Computed values

At the r2SCAN+U level, Mg₁₄O₁₆TiV in P4/mmm, #123 shows a volume per atom of 9.5 A^3/atom.

At the r²SCAN level, Fr2NaCrH6 in P-3m1 shows a volume per atom of 20.2 A^3/atom.

According to r²SCAN, N₄OTi₈ in P-4m2, #115 has a volume per atom of 11.5 A^3/atom.

According to r2SCAN+rVV10, GeK₂S₅Ti in Cmc2₁, #36 has a volume per atom of 24.2 A^3/atom.

According to LDA, Ga₂STe in P4/mmm, #123 has a volume per atom of 20.9 A^3/atom.

According to r²SCAN, Rb2PdCl3Br in Amm2 has a volume per atom of 33.8 A^3/atom.

According to PET-OMAD-S+D3(BJ) (machine-learned potential), tetragonal BiBrO in P4/nmm, #129 (remark: doubtful: it relaxed to a cell whose proportions differ from the given one's by over 8%) has a volume per atom of 19.4 A^3/atom. When BiBrO (P4/nmm) is measured, the volume is 20.64 Å³/atom (diffraction).

At the r²SCAN level, Ca₂Ga₅Ni₃ in Ibam, #72 shows a volume per atom of 16.6 A^3/atom.

At the r²SCAN level, Ba₃O₉PbSn₂ in P-3m1, #164 shows a volume per atom of 14.6 A^3/atom.

At the r²SCAN level, HgK₂O₄Sn in C2, #5 shows a volume per atom of 17.7 A^3/atom.

At the GGA-PBEsol level, Ca₂O₄Sn in Pbam, #55 shows a volume per atom of 12.9 A^3/atom. Measurements on it find a volume of 13.02 Å³/atom (diffraction).

At the r2SCAN+rVV10 level, Au₂BiCa₂Sb in Pm, #6 shows a volume per atom of 26.2 A^3/atom.

According to GGA-PBEsol, Mg2Zn3CdS2Se4 in P1 has a volume per atom of 23.3 A^3/atom.

According to rVV10, C2H6Zn in P21/c has a volume per atom of 9.6 A^3/atom. As measured, it has a volume of 10.61 Å³/atom (150 K, diffraction).

At the r²SCAN level, RbLiZnS2 in I-4m2 shows a volume per atom of 21.6 A^3/atom.

At the HSE level, O3-type CrNaO₂ shows a volume per atom of 10.1 A^3/atom.